DFT results

Crystal, Space group, System, Functional, Remark, Result, measured
Ca3Al4Si2, No. 189, -, r2SCAN, -, hull distance 22 meV atom⁻¹; cohesive energy of the solid 3.72 eV atom⁻¹; density of states at the Fermi level 0.40 per eV per atom; bare Sommerfeld coefficient 8.37 mJ/(mol K²); D_calc 2.51 g/cm^3, -
"Si51H49 glass (at.%, 1.760 g/cm3)", -, -, r²SCAN+rVV10, a learned potential made the glass, vibrational entropy at 300 K 1.71 k_B per atom; vibrational zero-point energy 134 meV atom⁻¹, -
Ba6Mg23, Fm-3m, -, r2SCAN, -, hull distance 0.0 meV atom⁻¹; cohesive energy of the solid 1.86 eV atom⁻¹; density of states at the Fermi level 0.63 per eV per atom; bare Sommerfeld coefficient 42.9 mJ/(mol K²); D_calc 2.61 g/cm^3, -
MoSnSSe3, No. 8, -, PBEsol+DMFT, -, Sommerfeld coefficient γ 3.864 mJ/(mol K²), -
Ca2Pd2Pt2As3, No. 119, -, r2SCAN, -, hull distance 5 meV atom⁻¹; cohesive energy of the solid 4.50 eV atom⁻¹; density of states at the Fermi level 0.36 per eV per atom; bare Sommerfeld coefficient 7.65 mJ/(mol K²); D_calc 8.50 g/cm^3; formation energy per atom including spin-orbit coupling -0.887 eV atom⁻¹, -
La5Ag4Zn, P4/mmm, -, r2SCAN, -, hull distance 5 meV atom⁻¹; cohesive energy of the solid 3.54 eV atom⁻¹; density of states at the Fermi level 0.77 per eV per atom; bare Sommerfeld coefficient 18.2 mJ/(mol K²); D_calc 7.19 g/cm^3, -
hcp ruthenium metal (Ru), -, -, PET-OMAD-S (machine-learned potential), -, S_298.15 26.82 J/(mol K), "standard entropy 28.9 J/(mol K) (hcp, 298 K)"
Ti2NbGe6, No. 21, -, r2SCAN, -, hull distance 35 meV atom⁻¹; cohesive energy of the solid 4.72 eV atom⁻¹; density of states at the Fermi level 0.32 per eV per atom; bare Sommerfeld coefficient 6.75 mJ/(mol K²); D_calc 7.25 g/cm^3, -
Mn3B, No. 82, -, r2SCAN, -, hull distance 88 meV atom⁻¹; cohesive energy of the solid 4.12 eV atom⁻¹; density of states at the Fermi level 0.46 per eV per atom; bare Sommerfeld coefficient 4.36 mJ/(mol K²); D_calc 7.14 g/cm^3, -
YB4 (yttrium tetraboride), No. 127, -, r²SCAN with the coupling to phonons, -, "Sommerfeld coefficient γ (r2SCAN, SOC-corrected where applicable) 1.42 mJ/(mol K²)", "Sommerfeld coefficient 1.45 mJ/(mol K²) (tetragonal, single crystal, specific heat)"
Sc2AsS, No. 166, -, "r²SCAN, harmonic", -, "ω_upper/ω_lower of the lowest phonon gap (r2SCAN, 1 if none) 1.03; r2SCAN ZPE 37.9 meV atom⁻¹; r²SCAN-calculated S_vib at 298 K 111.6 J/(mol K)", -
Sr3Au2Zn2P4, P-3m1, -, r2SCAN, -, hull distance 21 meV atom⁻¹; cohesive energy of the solid 3.54 eV atom⁻¹; density of states at the Fermi level 0.05 per eV per atom; bare Sommerfeld coefficient 1.3 mJ/(mol K²); D_calc 6.21 g/cm^3; formation energy per atom including spin-orbit coupling -0.941 eV atom⁻¹, -
RuSi (ruthenium monosilicide), No. 166, -, r2SCAN, -, mean linear thermal expansivity at 300 K 7.903 ppm/°C; average Grüneisen parameter at 300 K 2.261; C_P(T = 300 K) 44.78 J/(mol K); S_298.15 46.70 J/(mol K), -
VMn2Ge, No. 123, -1.2% biaxial strain in the (100) plane, PBEsol+DMFT, -, Sommerfeld coefficient γ 16.696 mJ/(mol K²), -
V6Cr5Co, No. 71, -, r2SCAN, -, hull distance 30 meV atom⁻¹; cohesive energy of the solid 4.21 eV atom⁻¹; density of states at the Fermi level 0.61 per eV per atom; bare Sommerfeld coefficient 17.4 mJ/(mol K²); D_calc 6.93 g/cm^3, -
Ce2CoRu, No. 59, -, r2SCAN, -, hull distance 0.0 meV atom⁻¹; cohesive energy of the solid 5.09 eV atom⁻¹; density of states at the Fermi level 0.92 per eV per atom; bare Sommerfeld coefficient 8.68 mJ/(mol K²); D_calc 8.73 g/cm^3, -
Ce2ReAl3, P63/mmc, -, r2SCAN, -, hull distance 0.0 meV atom⁻¹; cohesive energy of the solid 4.81 eV atom⁻¹; density of states at the Fermi level 0.72 per eV per atom; bare Sommerfeld coefficient 10.14 mJ/(mol K²); D_calc 7.59 g/cm^3; formation energy per atom including spin-orbit coupling -0.423 eV atom⁻¹, -
CoAg2AuIn2, P-4m2, -, PBEsol+DMFT, -, Sommerfeld coefficient γ 8.574 mJ/(mol K²), -
TiIr, No. 65, -0.75% biaxial strain in the (001) plane, PBEsol+DMFT, -, Sommerfeld coefficient γ 3.832 mJ/(mol K²), -
TiSi2 (titanium disilicide), No. 181, -, PBEsol+DMFT, -, Sommerfeld coefficient γ 3.237 mJ/(mol K²), "TiSi2 (Fddd): Sommerfeld coefficient 3.36 mJ/(mol K²) (from 1.6 to 22 K, from the heat capacity, on a single crystal)"
Ti2BiS, No. 166, -, r2SCAN, -, hull distance 97 meV atom⁻¹; cohesive energy of the solid 4.50 eV atom⁻¹; density of states at the Fermi level 0.79 per eV per atom; bare Sommerfeld coefficient 7.40 mJ/(mol K²); D_calc 7.46 g/cm^3; formation energy per atom including spin-orbit coupling -0.833 eV atom⁻¹, -
YAgZn2, No. 225, -, r2SCAN, -, hull distance 80 meV atom⁻¹; cohesive energy of the solid 2.78 eV atom⁻¹; density of states at the Fermi level 0.35 per eV per atom; bare Sommerfeld coefficient 3.24 mJ/(mol K²); D_calc 7.43 g/cm^3, -
TiTaNbRh, P4mm, -, r2SCAN, -, hull distance 67 meV atom⁻¹; cohesive energy of the solid 6.50 eV atom⁻¹; density of states at the Fermi level 0.60 per eV per atom; bare Sommerfeld coefficient 5.68 mJ/(mol K²); D_calc 10.72 g/cm^3; formation energy per atom including spin-orbit coupling -0.374 eV atom⁻¹, -
TaMoVCrC2, No. 99, -2% uniaxial strain along [110], PBEsol+DMFT, -, Sommerfeld coefficient γ 9.444 mJ/(mol K²), -